crystal  space group  case  functional  result  experimental value
Pr2MgGe2  P4/mbm, tetragonal  -  r²SCAN  maximum ρλ over the transport axes 41.0 ×10⁻¹⁶ Ω m²  -
UTiO5  C2/c, monoclinic  -  r²SCAN  hole effective mass perpendicular to the bc plane 0.70 mₑ; m_h* (∥ b) 9.4 mₑ; hole effective mass along [001] 12 mₑ  -
CdGaAsS  R3m  -  GW (G0W0 from r2SCAN)  calculated bandgap energy 1.54 eV  -
C17H13NO  P-1, triclinic  -  r2SCAN+rVV10  mean atoms-in-molecules (AIM) basin volume for C 10.2 Å3; mean atoms-in-molecules (AIM) basin volume for H 6.3 Å3; mean atoms-in-molecules (AIM) basin volume for O 18.4 Å3; mean atoms-in-molecules (AIM) basin volume for N 15.9 Å3  -
TiSe  Pnma, orthorhombic  +1.6% uniaxial strain along [001]  GGA-PBEsol  volume per atom 16.9 Å³/atom  unstrained TiSe (Pnma): volume 17.56 Å³/atom (diffraction)
Zn2MnWS6  P3  -  r2SCAN+rVV10  net magnetic moment μ 0.00 Bohr magnetons per atom  -
NiCo6Pt  P-6m2  -  DFT-LDA  volume per atom 10.7 Å³/atom  -
Ag3Sc3ZrSe8  R-3m  -  r²SCAN  hull distance 38 meV/atom; cohesive energy E_c 4.41 eV/atom; crystal density 5.61 g/cm^3  -
BaPd2Pt6HgSi8  P1  -  GGA-PBEsol  net magnetic moment μ 0.00 Bohr magnetons per atom  -
Ti3CuO  Cmcm, orthorhombic  -  r²SCAN  λ_ep 0.58; percentage of the electron-phonon coupling constant λ from the three lowest branches 38 %; T_c 2.3 K; T_c (anisotropic) 2.7 K; critical temperature T_c estimated with McMillan's equation 2.8 K; Allen–Dynes T_c 2.9 K  -
MgInTe2  R-3m, rhombohedral  -  r2SCAN+rVV10  shear modulus μ 28.3 GPa; Young's modulus 71.3 GPa; Poisson's ratio (μ) 0.26; crystal density 5.85 g/cm^3; bulk modulus 49.8 GPa; elastic anisotropy index Aᵁ 0.34  -
Nb4Co3Ir  I4/mmm, tetragonal  -3% uniaxial strain along [110]  r²SCAN  wavenumber of the lowest-lying optical phonon at the Brillouin zone centre (negative if imaginary) 50.32 1/cm  -
Zr2Ti2CrN5  I4/mmm  (110) surface, 8.7 Å film  PBEsol+DMFT  calculated bandgap energy 0.00 eV  -
CoPtPd2Si5  P3m1, trigonal  -  GGA-PBEsol  density of states within about 0.2 eV of the Fermi energy 0.389 states/eV per atom  -
NaLa2(CO3)3F  P-6m2, hexagonal  at 300 K  r²SCAN  phonon frequency below which 90% of the heat is carried 181 1/cm  -
DyCrO4  I4122, tetragonal  -  r2SCAN+U  modulus of the oxygen nuclear quadrupole coupling e²Qq/h 2.63 MHz; highest-frequency O NQR line 0.701 MHz  -